## Sr2ThGe4O12 (#125)
r²SCAN results
density: 5.22 g/cm³
energy above competing phases: 17 meV/atom
cohesive energy: 5.66 eV/atom

## Mg2NiO3 (P-3m1)
r2SCAN+U results
formation energy: -2.44 eV per atom

## HfIn (#10)
r²SCAN results
unscreened plasma energy of free electrons: 3.91 eV
least unscreened plasma energy over polarisations: 3.16 eV
lowest plasmon: 14.20 eV
sunlight absorbed by an opaque piece: 44 %
daylight through a 10 nm film: 24 %
width of hyperbolic range: 0.00 eV

## NbPt2 (#71), Bi_Nb center, 1 of 9 replaced
r²SCAN results
lattice constant a: 2.822 Å
lattice constant b: 4.004 Å
lattice constant c: 8.556 Å
mean distance from the doped site to its 12 nearest neighbours: 2.895 Å
change in volume per atom: 1.863 %

## Zr5Si3(100) surface (#140)
r²SCAN results
work function: 3.93 eV

## potassium tungstate (#12)
PET-MAD (a learned potential that was trained on r2SCAN), at its own relaxed structure and not DFT's results
volume: 18.2 Å³ per atom
experiment: volume = 18.36 Å³/atom (diffraction)

## ZrVSn (#129)
HISS+SOC results
lowest optical phonon at the zone centre (negative if imaginary): 86.58 cm⁻¹

## a-SnInOx (Sn:In = 73:27)
r2SCAN+rVV10 results
remark: a learned potential made the glass
density: 6.75 g/cm³